First-principles data

| Formula | Symmetry | Theory | Result | lab value |
|---|---|---|---|---|
| Ta2Ni3Zn | P6_3/mmc, No. 194 | r2SCAN | main component V_zz of the EFG tensor at Ta -4.79 ×10²¹ V/m²; quadrupole asymmetry parameter for tantalum 0.00; absolute value of eQV_zz/h at the tantalum nucleus 367 MHz; highest-frequency Ta NQR line 78.6 MHz; main component V_zz of the EFG tensor at Ni 0.92 ×10²¹ V/m²; quadrupole asymmetry parameter for nickel 0.79 | - |
| Ba2RhPtIn4 | Amm2, No. 38 | r2SCAN | main component V_zz of the EFG tensor at Rh 8.35 ×10²¹ V/m²; quadrupole asymmetry parameter for rhodium 0.05 | - |
| NiPdTe3 | Cmc21 | r2SCAN | main component V_zz of the EFG tensor at Ni -1.14 ×10²¹ V/m²; quadrupole asymmetry parameter for nickel 0.83; absolute value of eQV_zz/h at the nickel nucleus 4.46 MHz; highest-frequency Ni NQR line 2.47 MHz; main component V_zz of the EFG tensor at Pd -3.03 ×10²¹ V/m²; quadrupole asymmetry parameter for palladium 0.72 | - |
| Y3ZnAl3Ge2 | P-62m | r2SCAN | main component V_zz of the EFG tensor at Y 2.93 ×10²¹ V/m²; quadrupole asymmetry parameter for yttrium 0.12; main component V_zz of the EFG tensor at Zn -1.91 ×10²¹ V/m²; quadrupole asymmetry parameter for zinc 0.00; absolute value of eQV_zz/h at the zinc nucleus 5.64 MHz; highest-frequency Zn NQR line 1.69 MHz | - |
| NiRhVS4 | Imma | r2SCAN | main component V_zz of the EFG tensor at V -3.22 ×10²¹ V/m²; quadrupole asymmetry parameter for vanadium 0.74; absolute value of eQV_zz/h at the vanadium nucleus 4.05 MHz; highest-frequency V NQR line 0.818 MHz | - |
| NbPt12Zn3 | P4/mmm | r2SCAN | main component V_zz of the EFG tensor at Nb -0.10 ×10²¹ V/m²; quadrupole asymmetry parameter for niobium 0.00 | - |
| RbVO3 | Pbcm, No. 57 | r2SCAN | main component V_zz of the EFG tensor at Rb -3.38 ×10²¹ V/m²; quadrupole asymmetry parameter for rubidium 0.80; absolute value of eQV_zz/h at the rubidium nucleus 10.9 MHz; highest-frequency Rb NQR line 6.02 MHz; main component V_zz of the EFG tensor at V -3.99 ×10²¹ V/m²; quadrupole asymmetry parameter for vanadium 0.95 | field gradient asymmetry 0.748 (for Rb, by nuclear magnetic resonance, on a single crystal), quadrupole coupling 9.69 MHz (for Rb, for ⁸⁷Rb, by nuclear magnetic resonance, on a single crystal) |
| SrCr10O15 | Cmce, No. 64 | r2SCAN+U | main component V_zz of the EFG tensor at Sr -9.25 ×10²¹ V/m²; quadrupole asymmetry parameter for strontium 0.30; absolute value of eQV_zz/h at the strontium nucleus 68.2 MHz; highest-frequency Sr NQR line 11.3 MHz | - |